Simulation summary

NbCo2Ni [P4/mmm] | r²SCAN | slope of ln(magnetic moment) vs. ln(volume) 2.36 | bulk modulus under hydrostatic loading 234 GPa
NbFe2In [Fm-3m], (110) facet, 6.4-Å-thick slab | PBEsol+DMFT | largest local d moment surviving at long times in the paramagnet 1.789 μB | max. d-shell μ_inst 2.347 μB | m*/m_band 3.334
GeSe2 [I-42d] | PET-MAD-S 1.6 (machine-learned potential) | cell volume per atom 28.1 Å³/atom
CdWN2 [P63/mmc] | LDA | calculated bandgap energy 0.00 eV
Ag2In2Se3S [C2] | HSE06+SOC | thermopower S (undoped, best-conducting direction, 600 K) -606 μV/K | thermopower S (undoped, best-conducting direction, 900 K) -443 μV/K | Seebeck coefficient α without doping (second most conductive axis, T = 600 K) -735 μV/K | Seebeck coefficient α without doping (second most conductive axis, T = 900 K) -494 μV/K | intrinsic Seebeck coefficient along the least conductive principal axis at 600 K -795 μV/K | intrinsic Seebeck coefficient along the least conductive principal axis at 900 K -529 μV/K
NdSI [R-3m] | r2SCAN+rVV10 | cell volume per atom 33.7 Å³/atom
LuAuO2 [R-3m] | r²SCAN | single-crystal elastic constant C13 106.7 GPa | single-crystal elastic constant C33 326.8 GPa | single-crystal elastic constant C44 9.51 GPa | ν_H 0.390
GaSb [R-3m] | r2SCAN+rVV10 | bulk modulus B 54 GPa; vs observed: GaSb (F-43m): bulk modulus 57.92 GPa
Sr2CaRh2 [Immm] | r²SCAN | real permittivity ε′ at 633 nm 1.8 | ε_2 at 633 nm 13
Ba3GaN3 [P63/m] | r²SCAN | energy above the convex hull 0.0 meV/atom | cohesive energy (E_coh) 4.03 eV/atom | density 5.43 g/cm3
LiCdF3 [P6322] | r²SCAN | calculated direct gap E_g^dir 4.84 eV
CaMg2MoN4 [Pmn21] | r²SCAN | elastic constant C11 197 GPa | elastic constant C12 115 GPa | elastic constant C13 95.3 GPa | elastic constant C22 160 GPa | elastic constant C23 72.4 GPa | elastic constant C33 143 GPa
CaZn(CO3)2 [R-3], substitutional F impurity at the O site | HSE (remark: further charges may be stable) | charge-state transition level (+1/-1) referenced to the VBM 3.98 eV | charge-state transition level (+1/-1) under the CBM 2.20 eV
ordered Zr0.5Ti0.5C [R-3m], (11-20) facet, 6.4-Å-thick slab | HSE (remark: doubtful: it includes the strain energy of another functional's geometry) | surface formation energy 3.35 J/m²
C4H6Mn2O6 [P21/c] | HSE | calculated bandgap energy 4.64 eV
α-NaFeO2 [R-3m], at 300 K | r2SCAN+U | median mean free path of heat carriers 20 nm | median group speed of heat-conducting phonon modes 4.0 km s⁻¹ | median lifetime of heat-carrying phonons 4.7 ps
LiBiMnCl6 [P-31c] | HSE | calculated bandgap energy 4.63 eV
Cs4NaHg3F12 [Im-3m] | r²SCAN | bulk modulus B 46 GPa
PaSeCl2 [P21/m] | r2SCAN+rVV10 | absolute value of the spin moment μ_S at the Pa site (SOC included) 0.83 μB
FeGeO3 [Pmma] | PBEsol+DMFT | largest local d moment surviving at long times in the paramagnet 3.848 μB | max. d-shell μ_inst 3.870 μB
Cd3(PO4)2 [P21/c], (011) facet | RPBE (remark: on (011), next to Cd and O) | DFT-RPBE H2 dissociation barrier starting from the gas-phase molecule 0.39 eV | RPBE transition-state energy for H2 dissociation 0.39 eV | DFT-RPBE energy of side-by-side H2 dissociation products -0.15 eV
SrF4 [C2/m] | r²SCAN | energy above the convex hull 78 meV/atom | cohesive energy (E_coh) 3.55 eV/atom | density 3.96 g/cm3
Ba2ScInS5 [Cmc21] | r2SCAN+rVV10 | ω_max 366 cm-1 | highest Γ-point LO phonon wavenumber 364 cm-1 | mean vibrational frequency 179 cm-1 | Debye temperature from the mean lattice vibrational frequency 343 K | largest phonon band gap 0 cm-1 | zero-point vibrational energy (ZPVE) 33.2 meV/atom
CeCoGe3 [I4mm] | LDA | cell volume per atom 17.1 Å³/atom; vs observed: volume 18.34 Å³/atom (diffraction)
K4U5O15(TeO3)2 [P-1] | r²SCAN | cell volume per atom 17.1 Å³/atom
MgRh5 [P-62m], +1% isotropic strain within the (0001) plane | r2SCAN+D3(BJ) | near-Fermi-level density of states (DOS, window half-width ≈ 0.2 eV) 1.103 states/eV per atom | strain energy E_s 3.465 meV/atom | mean biaxial stress (tension positive) 3.987 GPa
Na6Br5Cl [C2/m] | r2SCAN+rVV10 | hole band mass in a direction inclined at 8° to [100] 2.1 m0 | b-axis hole mass m_h,b 2.6 m0 | effective mass of holes at 8° to the ab-plane normal 4.2 m0
YbRu2P2 [I4/mmm] | r²SCAN | formation energy -1.09 eV/atom
FePd3O6 [Cmmm] | r2SCAN+U | elastic constant C44 29.5 GPa | elastic constant C55 63.4 GPa | elastic constant C66 105 GPa
IrN2 [P21/c], electrons | r2SCAN+SOC (remark: The undoped crystal's own electrons and holes change the coefficient by 10 μV/K or more up to 10¹⁹ per cm³ at 600 K and up to 10²⁰ at 900 K, and the second set's often at heavier doping and lower temperature too. Those values, of which some even have their sign reversed, hang on the gap, and on giving electrons and holes the same relaxation time. r2SCAN usually makes a gap too narrow. HSE06 gives these bands a gap of 1.10 eV) | highest power factor normalised by the relaxation time at 300 K 19 ×10¹⁰ W/(m K² s) | highest power factor normalised by the relaxation time at 600 K 44 ×10¹⁰ W/(m K² s) | highest power factor normalised by the relaxation time at 900 K 65 ×10¹⁰ W/(m K² s)
gamma-Li3PO4 | r²SCAN | elastic constant C44 58.0 GPa | elastic constant C55 44.5 GPa | elastic constant C66 42.8 GPa
Nb3V3N [Fd-3m] | r²SCAN | cell volume per atom 14.1 Å³/atom